We ran r²SCAN on the (20-21) facet of BaAu2 (space group P6/mmm) and found that its γ_surf is 0.65 J/m2.
We ran r²SCAN on LaScMg4 (space group Cm) and found that its main component Vzz of the EFG tensor at La is 23.3 ×10²¹ V/m², its EFG asymmetry parameter η at the La site is 0.17, its magnitude of e²qQ/h at the La site is 116 MHz, its highest nuclear quadrupole resonance frequency of lanthanum is 24.8 MHz, its main component Vzz of the EFG tensor at Sc is -1.45 ×10²¹ V/m² and its EFG asymmetry parameter η at the Sc site is 0.56.
We ran r²SCAN on AuZnAl4 (space group P4/mmm) and found that its DOS(EF) is 0.22 per eV per atom.
We ran r²SCAN+rVV10 on La3C2Br3 (space group C222_1) and found that its La 5d orbital occupancy per atom is 1.8, its La 5d-band center vs. EF (occupied states) is -3.54 eV, its La 4f orbital occupancy per atom is 0.2, its La 4f-band center vs. EF (occupied states) is -2.68 eV, its C 2p orbital occupancy per atom is 3.0 and its C 2p-band center vs. EF (occupied states) is -3.89 eV.
We ran r²SCAN+rVV10 on Mg(BF4)2 (space group C2/m) and found that its density of states effective mass of holes is 14 m0, its effective valence band density of states (300 K) is 1.4e+21 per cm³ and its energy offset between the first and second valence bands is 0.03 eV.
We ran r²SCAN on Pr2Co3Ge5 (space group Ibam) and found that its DOS(EF) is 0.52 per eV per atom.
We ran PET-OMat-S (machine-learned potential) on Pb3SnSeTe3 (space group P4/mmm) and found that its frequency of the lowest Γ-point optical mode (negative values denote imaginary frequencies) is -44.19 1/cm.
We ran r²SCAN on BaAl(BO3)F2 (space group P-62c) and found that its bulk-to-shear modulus ratio is 1.84, its longitudinal sound velocity is 5.52 km s⁻¹, its transverse sound velocity is 3.10 km s⁻¹, its Debye velocity is 3.45 km s⁻¹, its Debye temperature is 447 K and its amorphous limit of the lattice thermal conductivity is 1.2 W/m·K.
When the (100) facet of CdSn4Se5 (space group I4/m) (18.6 Å slab) is calculated with GGA-PBEsol (remark: doubtful: the cells may differ in a second way, such as a distortion that only some of them made, so their differences needn't come from the stated change), the calculated minimum direct band gap is 0.367 eV.
When ScHfPtCu (space group F-43m) is calculated with r²SCAN, the plasma energy ħω_p is 3.94 eV, the √⟨v_F²⟩ is 4.05 ×10⁵ m/s and the ρ0λ product is 13.3 ×10⁻¹⁶ Ω m².
When La4ZnSe2S (space group P2/m) is calculated with r²SCAN+rVV10, the main component Vzz of the EFG tensor at Zn is 3.59 ×10²¹ V/m², the EFG asymmetry parameter η at the Zn site is 0.82, the magnitude of e²qQ/h at the Zn site is 10.6 MHz, the highest nuclear quadrupole resonance frequency of zinc is 2.89 MHz, the main component Vzz of the EFG tensor at S is -0.91 ×10²¹ V/m² and the EFG asymmetry parameter η at the S site is 0.78.
We ran r²SCAN+rVV10 on C11H18INO (space group P-1) and found that its cell volume per atom is 9.1 Å³/atom.
When CsZn2HP2O8 (space group Cmce) is calculated with r²SCAN (remark: has imaginary modes), the most imaginary phonon frequency is -471 1/cm, the phonon cut-off frequency ν_max is 1492 1/cm and the frequency of the uppermost LO branch as q → 0 is 1492 1/cm.
We ran r²SCAN on RbCaGaF6 (space group Imma) and found that its ΔE_hull is 28 meV atom⁻¹, its atomisation energy per atom is 4.62 eV per atom and its calculated density is 3.69 g/cm3.
When TiTa2N3 (space group R-3m) is calculated with r²SCAN, the cell volume per atom is 10.2 Å³/atom.
We ran r²SCAN+rVV10 on orthorhombic BaPbO3(121) deposited on tetragonal InGaSb2(112) [zincblende (110)] and found that its work of separation per unit area is 1.93 J/m2 and its shortest nearest-neighbour distance across the interface is 1.83 angstrom.
When Ba3Bi2O (space group Cmcm) is calculated with r²SCAN+rVV10, the bare conduction-electron plasma energy Ep is 3.64 eV, the smallest eigenvalue of the unscreened plasma frequency tensor is 0.20 eV, the lowest-energy plasmon is 2.13 eV, the optical transparency window width ΔE above the plasmon is 0.00 eV, the percentage of solar radiation absorbed by an opaque slab is 58 % and the VLT (10 nm film) is 61 %.
We ran r²SCAN on Nb2RhIr5 (space group Pbam) and found that its plasma energy ħω_p is 4.84 eV, its √⟨v_F²⟩ is 6.42 ×10⁵ m/s, its ρ0λ product is 14.6 ×10⁻¹⁶ Ω m², its minimum plasma frequency is 4.33 eV, its maximum Drude plasma frequency is 5.18 eV and its ρλ product along the best axis is 13.0 ×10⁻¹⁶ Ω m².
When ordered In0.5Ga0.5As (space group P-4m2) is calculated with M08-HX, the calculated widest gap in the density of states around EF is 3.192 eV and the calculated gap between the highest occupied and lowest unoccupied levels is 3.192 eV. As measured, In0.5Ga0.5As (alloy) has a band gap of 0.8 eV (polycrystal, 100 K, direct, n = 5e16 to 2.5e18 cm-3, photoconductivity).
When BaCaVO(PO4)2 (space group P2_1/c) is calculated with r²SCAN+U, the average electron effective mass is 27.00 m0.
When Zn3AlPS3 (space group Amm2) is calculated with r²SCAN, the E_f is -0.92 eV per atom.
When Ba2Au3P (space group Pmm2) is calculated with r²SCAN, the K0 is 57 GPa.
We ran r²SCAN+U on MgNiP2O7 (space group P-1) and found that its mean Ni spin magnetic moment including the spin polarization it induces is 2 μB.
We ran r²SCAN on Ag5Au4Ge (space group P4/mmm) (remark: metallic, and in good metals electrons carry most of the heat) and found that its bulk-to-shear modulus ratio is 8.95, its longitudinal sound velocity is 3.17 km s⁻¹, its transverse sound velocity is 0.99 km s⁻¹, its Debye velocity is 1.12 km s⁻¹, its Debye temperature is 129 K and its amorphous limit of the lattice thermal conductivity is 0.42 W/m·K.
We ran HSE on KNaNbOF5 (space group Pna2_1) and found that its optical permittivity ε_opt is 2.07, its RI is 1.44, its refractive index anisotropy (Δn) is 0.040, its reflectivity below the band gap is 0.032 and its electronic polarisability is 8.88 Å³ per formula unit.
We ran r²SCAN on thortveitite-type Sc2Si2O7 (biaxially strained by +3% in the (100) plane) and found that its length of lattice vector a is 6.386 angstrom, its length of lattice vector b is 8.754 angstrom, its c-axis lattice parameter is 4.829 angstrom, its calculated density is 3.271 g/cm3, its nearest-neighbor distance averaged over all atoms is 1.721 angstrom and its shortest O nearest-neighbour distance is 1.612 angstrom. Experimentally, Sc2Si2O7 (C2/m) has a = 6.505, b = 8.501, c = 4.68 Å (295 K, powder X-ray diffraction, on the paper's own axes). Experimentally, unstrained Sc2Si2O7 (C2/m) has a density of 3.39 g/cm³.
When LaY2Au6 (space group Immm) is calculated with r²SCAN, the Au 5d orbital occupancy per atom is 9.6 and the Au 5d-band center vs. EF (occupied states) is -4.77 eV.
We ran r²SCAN on Zn4FeSe5 (space group R3m) and found that its ΔE_hull is 30 meV atom⁻¹, its atomisation energy per atom is 3.05 eV per atom and its calculated density is 5.20 g/cm3.
When ZrTi3Sb2P2 (space group P3m1) is calculated with r²SCAN, the partial DOS of Zr 4d states at EF per eV and Zr atom is 0.45, the partial DOS of Ti 3d states at EF per eV and Ti atom is 0.61, the partial DOS of Sb 5s states at EF per eV and Sb atom is 0.007, the partial DOS of Sb 5p states at EF per eV and Sb atom is 0.049 and the partial DOS of P 3p states at EF per eV and P atom is 0.024.
We ran r²SCAN+rVV10 on C13H14Cl2CoN2 (space group P2_1/m) and found that its ΔE_hull is 167 meV atom⁻¹, its atomisation energy per atom is 4.85 eV per atom and its calculated density is 1.66 g/cm3.
When LiPbAuSe2 (space group P2/c) is calculated with r²SCAN+rVV10, the energy offset between the first and second valence bands is 0.80 eV.
We ran r²SCAN on Ru5Ga4Ge (space group P4/mmm) and found that its Ru 4d orbital occupancy per atom is 7.5, its Ru 4d-band center vs. EF (occupied states) is -2.16 eV, its Ga 4s orbital occupancy per atom is 0.9, its Ga 4s-band center vs. EF (occupied states) is -7.50 eV, its Ga 4p orbital occupancy per atom is 2.0 and its Ga 4p-band center vs. EF (occupied states) is -4.04 eV.